Computed values

NaAlTi3O8 [Cm]
functional: r2SCAN shifted to the HSE06 gap
refractive index at long wavelengths: 2.11
electronic permittivity: 4.46
refractive index at 589 nm: 2.18
birefringence at long wavelengths: 0.062
birefringence at 589 nm: 0.066
Abbe number: 24

BiCa2O6Y [R3, rhombohedral]
functional: DFT-r2SCAN
highest phonon frequency: 650 cm-1
highest longitudinal phonon frequency at gamma: 649 cm-1
mean phonon frequency: 310 cm-1
Debye temperature of the mean phonon frequency: 595 K
widest phonon gap: 82 cm-1
zero point energy: 57.6 meV/atom

wurtzite InN [P63mc]
functional: vdW-DF3-opt2
bulk modulus: 128 GPa
lab value: bulk modulus = 125.5 GPa (wurtzite, fitted with unusually high pressure derivative 12.7, angle-dispersive X-ray diffraction)

CaZrO3 [Cmcm]
functional: DFT-r2SCAN
energy above hull: 57 meV/atom
cohesive energy: 6.80 eV/atom
density: 4.71 g/cm³
lab value: CaZrO3 (perovskite type, Pnma): density = 4.621 g/cm³ (X-ray cell volume)

TmMn6Ga2Sn4 [P6/mmm]
functional: DFT-r2SCAN
electrons per atom (filled shells, Ga 4p): 2.7
band centre from the Fermi level (filled shells, Ga 4p): -2.93 eV
electrons per atom (filled shells, Sn 5s): 1.5
band centre from the Fermi level (filled shells, Sn 5s): -7.53 eV
electrons per atom (filled shells, Sn 5p): 2.9
band centre from the Fermi level (filled shells, Sn 5p): -3.39 eV

Ag3Se4V [P-43m, cubic]
functional: r2SCAN and r2SCAN+rVV10
highest polar longitudinal frequency: 310 cm-1

SrGa2O4 [P21/c]
functional: DFT-HSE06
volume: 14 Å³/atom
lab value: volume = 14.42 Å³/atom (diffraction)

AcSe4Tl2Y [P2/m, monoclinic]
functional: r2SCAN+rVV10
mean Bader basin volume (Tl): 32.0 Å³
mean Bader basin volume (Y): 15.9 Å³
mean Bader basin volume (Ac): 25.3 Å³
mean Bader basin volume (Se): 36.2 Å³